Computed values

monoclinic Na3Zn4InF12 in #6 by r²SCAN+rVV10 => density 4.64 g cm⁻³, ΔE vs. competing phases 36 meV/atom, cohesive energy of the solid 3.82 eV atom⁻¹
Ca2PdO4 in Pbam, at 300 K by DFT-r2SCAN => κ_L,a 8.0 W/(m K), phonon thermal conductivity along b 12 W/(m K), LTC along the c-axis 27 W/(m K)
triclinic Sc4Ti3O12 in #2 by DFT-r2SCAN => ΔH_f -3.60 eV atom⁻¹
monoclinic V5Ni in #10 by r²SCAN+rVV10 => calculated bandgap energy 0.00 eV
orthorhombic TaAu2Ga in #65 by MACE-MPA-0 (machine-learned potential) => volume 17.1 Å^3/atom
cubic MgCo2In in #225 by DFT (LDA) => lowest Γ-point phonon frequency excluding acoustic modes (imaginary reported as negative) 183.5 cm^-1
monoclinic VMnNi4 in #12 by DFT-r2SCAN => electronic DOS at the Fermi energy 0.81 per eV per atom
orthorhombic HfO2 in #29, Mg at the Hf position next to Zr at the Hf position by DFT-HSE06 (remark: the host may rearrange around Mg_Hf–Zr_Hf(+1)) => total magnetization for charge state q = +1 1 μB
monoclinic Mn(H2SO4)2(HSO4)2 in #14 by r²SCAN+U+rVV10 (remark: without LO-TO splitting) => ω_max(Γ) 3164 cm^-1
orthorhombic HoWB4 in #55, at T = 300 K by DFT-r2SCAN => intragranular κ_lat along the a axis (grain size 100 nm) 14 W/(m K), intragrain lattice thermal conductivity along b for a grain size of 100 nm 11 W/(m K), intragrain lattice thermal conductivity along c for a grain size of 100 nm 14 W/(m K)
C24H12 in P21/c, at 2 GPa by DFT (LDA) => calculated E_g (direct) 2.355 eV; vs experimental value: C24H12 (P21/c): optical gap = 2.8 eV (film, 100 nm, electron energy-loss spectroscopy)
trigonal TlPt2S3 in #164, p-type carriers by HSE06+SOC => Seebeck coefficient α for a doping density of 1e+18/cm³ at 600 K 675 μV/K, Seebeck coefficient α for a doping density of 1e+19/cm³ at 600 K 477 μV/K, Seebeck coefficient α for a doping density of 1e+20/cm³ at 600 K 284 μV/K, Seebeck coefficient α for a doping density of 1e+21/cm³ at 600 K 116 μV/K